DFT results

formula; symmetry; method; result; observed
Li2Mg2MnFe(PO4)4; P1; hybrid DFT (HSE06); "max abs(m) in Fe atomic spheres 4.04 μB; max abs(m) in Mn atomic spheres 3.33 μB"; -
CaIrBr6; C2/m; hybrid DFT (HSE06); max abs(m) in Ir atomic spheres 0.60 μB; -
Cs3Sr2CeO6; C2/m; hybrid DFT (HSE06); max abs(m) in O atomic spheres 0.23 μB; -
Ca2NiMnO6; P312; hybrid DFT (HSE06); max abs(m) in Mn atomic spheres 2.59 μB; -
Pa2Br8F; Immm; hybrid DFT (HSE06); max abs(m) in Pa atomic spheres 0.82 μB; -
Ba2MnMoO6; R-3m; hybrid DFT (HSE06); max abs(m) in Mn atomic spheres 4.03 μB; Ba2MnMoO6 (cubic rock-salt-ordered double perovskite, Fm-3m): ordered moment 4.04 μB (powder, for Mn, neutron diffraction)
Ni(PF6)2; P-1; hybrid DFT (HSE06); max abs(m) in Ni atomic spheres 1.78 μB; -
CuCrTaO6; P4_2nm; hybrid DFT (HSE06); "max abs(m) in Cr atomic spheres 1.67 μB; max abs(m) in Cu atomic spheres 1.10 μB; max abs(m) in O atomic spheres 0.20 μB"; -